We ran DFT-r2SCAN on KCuThTe3 (potassium copper thorium telluride) (space group Cmcm, #63) and found that its εs is 13.4.
We ran DFT-r2SCAN on KTlC4 (potassium thallium carbide) (space group P-3m1, #164) and found that its solar absorptivity of a planar surface is 61 %, its plasmonic figure of merit −ε′/ε″ at 633 nm is 0.00, its reflectance R at λ = 633 nm is 37 %, its daylight transmittance at a film thickness of 10 nm is 44 %, its polarization-dependent reflectance difference (633 nm) is 24 points and its intermediate-to-maximum principal plasma frequency ratio is 1.
When B3 aluminum arsenide (under an applied pressure of 1 GPa) is calculated with DFT-PBEsol, the calculated direct band gap is 2.000 eV. Measurements on AlAs (F-43m) at ambient pressure find a smallest direct gap of 3.13 eV.
When PbMn4Fe3O12 (space group Im-3) is calculated with DFT-r2SCAN, the total magnetic moment per atom is 0.00 Bohr magnetons per atom.
When a sheet of WMoO6 (tungsten molybdenum oxide) (space group Pmc21, #26) (layer number N = 1) is calculated with rVV10, the cleavage energy Ecl is 0.45 J/m^2.
We ran r²SCAN+rVV10 on PdBr2 (palladium(II) bromide) (space group C2/c, #15) and found that its volume per atom is 26.8 Å3/atom. As measured, PdBr2 (C2/c) has a volume of 27.39 Å³/atom (diffraction).
When Ni2Ga3 intermetallic (space group P-3m1, #164) ((0001) in-plane biaxial strain of -1%) is calculated with DFT-r2SCAN (remark: doubtful), the strain-induced change in total energy is 2.622 meV per atom.
When a sheet of β-GaS (space group P63/mmc) (1 layer) is calculated with PBE+D3(BJ), the orientationally averaged effective hole mass (harmonic average) is 4.347 m0.